Calculated properties

Within r2SCAN, orthorhombic EuOsRhB2 (F222, #22) is found to have a number of electrons in occupied 5d states per Eu atom of 1.6, an occupied Eu 5d band centre relative to EF of -3.32 eV, a number of electrons in occupied 4f states per Eu atom of 6.7, an occupied Eu 4f band centre relative to EF of -0.35 eV, a number of electrons in occupied 5d states per Os atom of 6.9 and an occupied Os 5d band centre relative to EF of -3.02 eV. hexagonal ZrPo (P6_3/mmc, #194) (uniaxial ε_[1-100] = +1.5%, ε⊥ = 0) was studied in MS1 (remark: doubtful), where its Fermi-surface average of vF equals 3.717 10⁵ m/s. Within r2SCAN, orthorhombic YRh4Si2 (Pnma, #62) is found to have a formation enthalpy of -1.00 eV per atom. hexagonal Ba3AlN3 (P6_3/m, #176) was studied in r2SCAN, where its modulus of rigidity equals 17 GPa and its E equals 44 GPa. rhombohedral Sc6MoO12 (R-3, #148) was studied in HSE06, where its calculated minimum direct band gap equals 3.904 eV. monoclinic Rb3NaPu2Se6 (C2/m, #12) was studied in r²SCAN+rVV10, where its average Bader charge of Rb equals 0.79 e, its average Bader charge of Na equals 0.86 e, its average Bader charge of Pu equals 1.85 e and its average Bader charge of Se equals -1.16 e. ErMoB3 (P21/m) was studied in r2SCAN, where its mean imaginary dielectric constant ε₂ due to interband transitions at wavelengths of 800 to 2500 nm equals 33. Within PBEsol, orthorhombic Mg3YTe4 (Cmmm, #65) (biaxially strained by +2% in the (001) plane) is found to have a D(E) averaged from about 0.2 eV below to about 0.2 eV above EF of 0.368 states/eV per atom, an E_strain of 5.643 meV atom⁻¹ and a half-trace of the in-plane stress tensor (compression negative) of 1.773 GPa. Within r²SCAN+rVV10, orthorhombic SnS(100) covered by tetragonal Zr2Ni(110) is found to have a shortest interatomic distance across the interface of 2.44 Å and an interface dipole potential of -0.91 eV. monoclinic ZnSi (P2_1/m, #11) was studied in HSE06 (remark: doubtful), where its Fermi-surface average of vF equals 8.056 10⁵ m/s. Within r²SCAN+rVV10 with HSE06 band edges, Pca21 Bi2MoO6(100) on P-4m2 AlGaAs2(112) [zincblende (110)] is found to have a VBM of Bi2MoO6 relative to AlGaAs2 of -2.73 eV and a CBM of Bi2MoO6 relative to AlGaAs2 of -1.43 eV. orthorhombic In2WO6 (P2_12_12_1, #19) was studied in r2SCAN, where its number of electrons in occupied 5s states per In atom equals 0.5, its VBM-referenced center of mass of the occupied In 5s partial DOS equals -4.82 eV, its number of electrons in occupied 5p states per In atom equals 0.7, its VBM-referenced center of mass of the occupied In 5p partial DOS equals -3.26 eV, its number of electrons in occupied 5d states per W atom equals 3.0 and its VBM-referenced center of mass of the occupied W 5d partial DOS equals -4.07 eV. KB3O5 (P21/c) was studied in vdW-DF-cx, where its unit-cell parameter a equals 9.301 Å, its cell parameter along the b axis equals 6.675 Å, its lattice parameter c equals 21.118 Å and its unit cell parameter beta equals 94.48 degrees. Within DD-RSH-CAM, MgTa2O6 (P42/mnm) (+1.6% uniaxial strain along [110], other dimensions held) is found to have a calculated bandgap energy of 5.48 eV. Measurements on unstrained MgTa2O6 (P42/mnm) find a band gap of 4.28 eV (absorption edge in optical transmission). orthorhombic BaSr4U3O14 (Cmce, #64) was studied in r2SCAN, where its K/G equals 2.11, its longitudinal wave velocity equals 5.00 km s⁻¹, its transverse acoustic velocity equals 2.70 km s⁻¹, its mean sound velocity vm equals 3.01 km s⁻¹, its Debye temperature equals 354 K and its glass limit of κ_lat equals 0.90 W m⁻¹ K⁻¹. Ir2Cu3Zn4 (C2/m) was studied in r2SCAN, where its density of states at the Fermi level with spin-orbit coupling equals 0.34 per eV per atom and its E_coh (SOC) equals 3.51 eV per atom. LaAgO3 (Pbcm) was studied in r²SCAN with spin–orbit coupling (remark: The undoped crystal's own electrons and holes change the coefficient by 10 μV/K or more up to 10¹⁸ per cm³ at 900 K, and the second set's often at heavier doping and lower temperature too. Those values hang on the gap, and on giving electrons and holes the same relaxation time. r2SCAN usually makes a gap too narrow), where its a-axis electrical conductivity per relaxation time σ/τ of the undoped material at 900 K equals 0.00058 ×10¹⁸ per Ω m s and its intrinsic c-axis conductivity per unit relaxation time (σc/τ) at T = 900 K equals 0.0021 ×10¹⁸ per Ω m s. orthorhombic NaLiSc2F8 (Cmmm, #65) was studied in r2SCAN, where its magnitude of the Li quadrupole coupling constant equals 0.099 MHz, its highest Li NQR frequency equals 0.049 MHz, its EFG Vzz (Sc) equals 5.56 ×10²¹ V/m², its η of the EFG at Sc equals 0.99, its magnitude of the Sc quadrupole coupling constant equals 29.6 MHz and its highest Sc NQR frequency equals 5.67 MHz. Within r2SCAN, monoclinic SrAlB3O6F2 (P2_1/c, #14) is found to have a modulus of rigidity of 36.0 GPa, an E of 91.0 GPa, a transverse contraction ratio of 0.26, a ρ of 3.15 g/cm3, a B of 58.7 GPa and a universal elastic anisotropy (AU) of 2.5. Within HSE06+D3, cubic PrFe4P12 (Im-3, #204) is found to have a formation enthalpy of -0.58 eV per atom. Within r2SCAN, hexagonal La2Al (P-62m, #189) is found to have a net magnetization of 0.32 Bohr magnetons per atom. Within HSE06, hexagonal MgZrSe2 (P6_3/mmc, #194) is found to have a calculated minimum vertical gap between the valence and conduction bands of 1.27 eV and a calculated band-gap energy (incl. SOC) of 0.65 eV. Ba24NiMo7O48 (P1) was studied in r2SCAN, where its formation enthalpy equals -2.71 eV per atom. Within HSE06, monoclinic Na2In2Se3Te (C2, #5) is found to have a highest Gamma-point phonon wavenumber of the calculated cell of 210.0 cm-1.